Task: estimate the vdW-DF3-opt1 result for CH<sub>2</sub>N<sub>4</sub> (P1, No. 1).
Answer: softest optical mode frequency at q = 0 (negative if unstable) 139.5 cm⁻¹

Task: estimate the r2SCAN+rVV10 result for LaSi<sub>3</sub>N<sub>5</sub> (P2<sub>1</sub>2<sub>1</sub>2<sub>1</sub>, No. 19).
Answer: net spin moment 0.00 μ_B/atom

Task: estimate the DFT-r2SCAN result for AgAuAl (P-6m2, No. 187).
Answer: Ag 4d PDOS per atom integrated over occupied states 9.8, barycentre of the filled part of the Ag 4d band referenced to the Fermi energy -5.38 eV, Au 5d PDOS per atom integrated over occupied states 9.7, barycentre of the filled part of the Au 5d band referenced to the Fermi energy -5.53 eV, Al 3p PDOS per atom integrated over occupied states 2.5 and barycentre of the filled part of the Al 3p band referenced to the Fermi energy -4.13 eV

Q: What does TPSS give for Ti<sub>3</sub>Nb<sub>3</sub>Si<sub>2</sub> (Pmm2, No. 25) (1/1 superlattice)?
A: The theoretical energy gap is 0.00 eV.

Task: estimate the DFT-r2SCAN result for Bi3ScTi3O12 (Pc).
Answer: zz component of the Sc electric-field-gradient tensor in its principal axis system 3.61 ×10²¹ V/m², electric field gradient asymmetry η at the scandium nucleus 0.63, Sc quadrupolar coupling constant C<sub>Q</sub> (absolute value) 19.2 MHz and maximum scandium nuclear quadrupole resonance (NQR) frequency 3.94 MHz

Q: What does DFT-r2SCAN give for SrPbCdO<sub>2</sub>Cl<sub>2</sub> (Cm, No. 8)?
A: The electron DOS effective mass is 2.1 mₑ, the conduction band effective density of states N<sub>c</sub> at 300 K is 7.4e+19 cm^-3, the ΔE to next CB is 0.73 eV, the effective mass of holes is 2.0 mₑ, the density-of-states mass m<sub>d</sub>* for holes is 2.2 mₑ and the effective density of states at the valence band edge at 300 K is 8.1e+19 cm^-3.

Q: What does DFT-r2SCAN give for Cu3Zn2Ga8 (P2/m)?
A: The ε<sub>2</sub>^inter(0.5 eV) is 157, the ε<sub>2</sub>^inter(0.75 eV) is 94, the ε<sub>2</sub>^inter(1 eV) is 65, the ε<sub>2</sub>^inter(1.25 eV) is 51, the ε<sub>2</sub>^inter(1.5 eV) is 40 and the ε<sub>2</sub>^inter(2 eV) is 30.

Q: What does SevenNet-0 (machine-learned potential) give for YSc<sub>2</sub>AlN<sub>4</sub> (Pmmm, No. 47)?
A: The average volume per atom is 11.7 A^3/atom.

Q: What does DFT-r2SCAN give for PbSn<sub>2</sub> (C2/m, No. 12)?
A: The modulus of elasticity in shear is 18 GPa and the Young's modulus of elasticity is 47 GPa.

Q: What does DFT-r2SCAN give for Y<sub>5</sub>ZrAg<sub>4</sub> (P4/mmm, No. 123)?
A: The average Bader charge of Y is 1.46 e, the average Bader charge of Zr is -0.98 e and the average Bader charge of Ag is -1.58 e.

Task: estimate the HSE06+BSE result for LiNbO3-type ZnTiO<sub>3</sub> (uniaxial [0001] strain of +3.6%, laterally clamped).
Answer: E<sub>b</sub>^exc of the direct-exciton ground state 0.547 eV, energy of the lowest optically active exciton 4.237 eV and refractive index at 589 nm including excitonic effects 2.404

Task: estimate the DFT-r2SCAN result for Sr<sub>2</sub>Ca<sub>5</sub>Sn<sub>3</sub>N<sub>2</sub> (Cmmm, No. 65).
Answer: density of states at the Fermi level with spin-orbit coupling 0.10 per eV per atom

Q: What does DFT-r2SCAN give for V<sub>5</sub>P<sub>3</sub>N (P6<sub>3</sub>/mcm, No. 193)?
A: The modulus of elasticity in shear is 105 GPa, the Young's modulus of elasticity is 267 GPa, the Poisson ratio (ν) is 0.28, the density is 5.86 g cm⁻³, the K is 200 GPa and the universal anisotropy is 0.23.

Q: What does DFT-r2SCAN give for Cu<sub>2</sub>Au<sub>3</sub>Sb (Cmmm, No. 65) (remark: without LO-TO splitting)?
A: The ω<sub>max</sub>(Γ) is 142 cm⁻¹.

Q: What does DFT-r2SCAN give for Sc6Cu5Au (Cmmm)?
A: The width of the hyperbolic region is 0.00 eV and the average imaginary part of the interband relative permittivity (800–2500 nm) is 23.

Task: estimate the DFT-HSE06 result for Sn on Hf's site next to W on Hf's site in monoclinic HfO2 (P21/c) (remark: another spin is within 0.1 eV).
Answer: net magnetic moment of the defect with charge -3 3 μ_B

Task: estimate the r2SCAN shifted to the HSE06 gap result for Na₂Cu(OH)₄ (sodium tetrahydroxocuprate(II)) (Pna2₁).
Answer: refractive index along the a axis at 589 nm 1.66, b-axis refractive index at 589 nm 1.66 and c-axis refractive index at 589 nm 1.65

When BaCuB2O5 (C2) is measured, the volume is 13.04 Å³/atom (diffraction).
Q: What does DFT-r2SCAN give for BaCuB<sub>2</sub>O<sub>5</sub> (C2, No. 5)?
A: The average volume per atom is 13.2 A^3/atom.

Task: estimate the r2SCAN+U shifted to the HSE06 gap result for LaBiZnFeO<sub>6</sub> (Pc, No. 7).
Answer: theoretical excess of the optical onset over the energy gap 0.20 eV, direct absorption onset at α = 10 μm⁻¹ 1.27 eV, absorption coefficient at 589 nm from direct transitions 15 per μm and ideal solar cell efficiency for a 0.5 μm thick absorber with direct absorption only 25.0 %

Q: What does DFT-r2SCAN give for Bi<sub>3</sub>In<sub>4</sub>S<sub>10</sub> (P-1, No. 2)?
A: The Bi 6s PDOS per atom integrated over occupied states is 1.9, the centroid of the occupied Bi 6s PDOS (E<sub>VBM</sub> = 0) is -10.37 eV, the Bi 6p PDOS per atom integrated over occupied states is 2.2, the In 5s PDOS per atom integrated over occupied states is 0.9, the centroid of the occupied In 5s PDOS (E<sub>VBM</sub> = 0) is -6.18 eV and the In 5p PDOS per atom integrated over occupied states is 1.5.

Task: estimate the DFT-r2SCAN result for HfTa3Ir4Sn4 (P-43m).
Answer: heat of formation -0.65 eV/atom

Task: estimate the r2SCAN+rVV10 result for RbInOSe (Pmc2<sub>1</sub>, No. 26).
Answer: E(VB) − E(VB−1) 0.14 eV

Task: estimate the DFT-HSE06 result for a H interstitial next to N incorporated on the O sublattice in wurtzite ZnO (remark: N_O–H_i(+4) may not be converged).
Answer: transition level ε(4+/1+) measured from the VBM 0.02 eV and transition level ε(4+/1+) measured down from the CBM 2.51 eV

Q: What does HSE12s give for a (010)-oriented Fe<sub>6</sub>PdNi<sub>5</sub> surface (Cmmm, No. 65) (5.3-Å-thick slab) (remark: doubtful: it includes the strain energy of another functional's geometry)?
A: The γ<sub>surf</sub> is 1.38 J/m².

Q: What does r2SCAN+rVV10 give for Tl₂Cu₂UTe₄ (C2/m)?
A: The absolute local spin moment on U including SOC is 2.09 μ_B.

Q: What does DFT-r2SCAN give for a-Al<sub>2</sub>O<sub>3</sub> with a crystalline Ta<sub>3</sub>HfN<sub>4</sub> overlayer, with 7 interfacial O atoms per nm² (remark: a learned potential made the glass)?
A: The vacuum work function of the electrode cleaved from the insulator is 5.749 eV.

Q: What does r2SCAN+U+rVV10 give for CsBiFeCl<sub>6</sub> (C2, No. 5)?
A: The saturation magnetic polarisation J<sub>s</sub> is 0.15 T.

Q: What does r2SCAN+rVV10 and r2SCAN give for CuInTeS (Cc, No. 9)?
A: The directionally averaged high-frequency permittivity is 10.55.

Task: estimate the DFT-r2SCAN result for CuAu4Si (P4/mmm).
Answer: unscreened plasma frequency 7.42 eV, RMS Fermi velocity 10.2 ×10⁵ m/s, ρ<sub>0λ</sub> product 9.49 ×10⁻¹⁶ Ω m², ħω_p,min 6.81 eV, largest principal value of ω<sub>p</sub> 7.71 eV and resistivity scaling figure of merit ρλ for the best axis 8.94 ×10⁻¹⁶ Ω m²

Task: estimate the r2SCAN+rVV10 result for C<sub>15</sub>H<sub>17</sub>NO<sub>3</sub> (P2<sub>1</sub>, No. 4).
Answer: zz component of the N electric-field-gradient tensor in its principal axis system -11.1 ×10²¹ V/m², electric field gradient asymmetry η at the nitrogen nucleus 0.78, N quadrupolar coupling constant C<sub>Q</sub> (absolute value) 5.49 MHz and maximum nitrogen nuclear quadrupole resonance (NQR) frequency 5.18 MHz

Q: What does vdW-DF-cx give for CaAgSb (F-43m)?
A: The softest optical mode frequency at q = 0 (negative if unstable) is 128.8 cm⁻¹.

Q: What does r2SCAN+DMFT at 600 K with a fixed double counting give for HfMn<sub>4</sub>P<sub>2</sub> (P4<sub>2</sub>/mnm, No. 136) (double counting: fixed, bands: r2scan, kelvin: 600)?
A: The magnetic-ion share of the DMFT DOS at the gap edge where that share is smaller (0 if gapless or if a wide band sets the gap) is 0.00 %.